compound & space group & system & theory & average volume per atom [Å3/atom] & experiment \\
\hline
B2 RuAl & Pm$\bar{3}$m, #221 & (111) in-plane biaxial strain of -2.25% & GGA-PBE & 13 & unstrained RuAl (Pm-3m): volume 13.39 Å³/atom (diffraction) \\
SiSn & P$\bar{6}$m2, #187 & (0001) in-plane biaxial strain of -0.8% & TPSS & 27 & - \\
zinc-blende GaP & F$\bar{4}$3m, #216 & - & DFT-LDA & 20 & volume 20.24 Å³/atom (diffraction) \\
BaIrSi & P4/nmm, #129 & - & GGA-PBE & 28 & - \\
rutile SnO2 & P42/mnm & - & GGA-PBEsol & 12 & volume 11.92 Å³/atom (diffraction) \\
hcp Sr & P63/mmc & - & GGA-PBEsol & 52 & Sr (Fm-3m): volume 56.32 Å³/atom (diffraction) \\
Zr$_{3}$FeCo$_{4}$ & Im$\bar{3}$m, #229 & - & r2SCAN meta-GGA & 15 & - \\
tetragonal Pt$_{2}$Si & - & under an applied pressure of 1.5 GPa & r2SCAN meta-GGA & 15 & Pt2Si (I4/mmm) at ambient pressure: volume 15.49 Å³/atom (diffraction) \\
Ca$_{2}$TaN$_{3}$ & C2/m, #12 & - & r2SCAN meta-GGA & 13 & - \\
defect chalcopyrite ZnGa2Se4 & I-4 & - & GGA-PBEsol & 24 & - \\
NaMgAs & P4/nmm, #129 & - & GGA-PBEsol & 23 & volume 23.18 Å³/atom (diffraction) \\
Al$_{4}$P$_{3}$As & R3m, #160 & - & GFN1-xTB (tight binding) & 21 & - \\
zinc-blende GaAs & F$\bar{4}$3m, #216 & - & revPBE+D3(BJ) & 23 & volume 22.59 Å³/atom (diffraction) \\
24R-SiC & - & - & r2SCAN meta-GGA & 10 & volume 10.37 Å³/atom (24-layer polytype, diffraction) \\
NaCl-type RbBr & - & - & GGA-PBE & 43 & volume 40.65 Å³/atom (diffraction) \\
TaCoSi & P$\bar{6}$2m, #189 & without spin polarization & r2SCAN meta-GGA & 13 & - \\
hcp Mg & P63/mmc & - & r2SCAN meta-GGA & 23 & volume 23.24 Å³/atom (diffraction) \\
CaZn2Sb2 & P-3m1 & - & SevenNet-0 (machine-learned potential) & 26 & volume 25.50 Å³/atom (diffraction) \\
PdPb$_{5}$Bi$_{2}$ & I4/m, #87 & - & r2SCAN meta-GGA & 30 & - \\
rutile-type RuO$_{2}$ & - & - & GGA-PBEsol & 10 & volume 10.46 Å³/atom (diffraction) \\
ZnInAlSe4 & I-4 & - & r²SCAN+rVV10 & 25 & - \\
LiMnP & P4/nmm, #129 & - & r²SCAN+rVV10 & 16 & - \\
zinc-blende ZnS & - & -3% [001] uniaxial strain & GGA-PBEsol & 19 & unstrained ZnS (F-43m): volume 19.09 Å³/atom (diffraction) \\
LaLuS$_{2}$ & P4/mmm, #123 & - & PET-OMat-S (machine-learned potential) & 23 & - \\
TiRu$_{2}$Cu & P4/mmm, #123 & - & GGA-PBE & 14 & - \\
trigonal K$_2$O$_8$RbScV$_2$ & P-3m1 & - & r2SCAN meta-GGA & 16 & - \\
diamond cubic Sn & - & (110) in-plane biaxial strain of +0.8% & GFN1-xTB (tight binding) & 35 & unstrained Sn (Fd-3m): volume 34.19 Å³/atom (diffraction) \\
MnCrOCl$_{5}$ & P1, #1 & - & r²SCAN+rVV10 & 21 & - \\
InYAl$_{2}$N$_{4}$ & I$\bar{4}$, #82 & - & GGA-PBEsol & 13 & - \\
KAlAs2O7 & P-1 & - & r²SCAN+rVV10 & 13 & volume 13.33 Å³/atom (293 K, diffraction) \\
Cu & Fm-3m & - & PBE+D3 & 11 & volume 11.60 Å³/atom (diffraction) \\
1T-LiTiS$_{2}$ & - & - & r2SCAN meta-GGA & 16 & volume 16.03 Å³/atom (diffraction) \\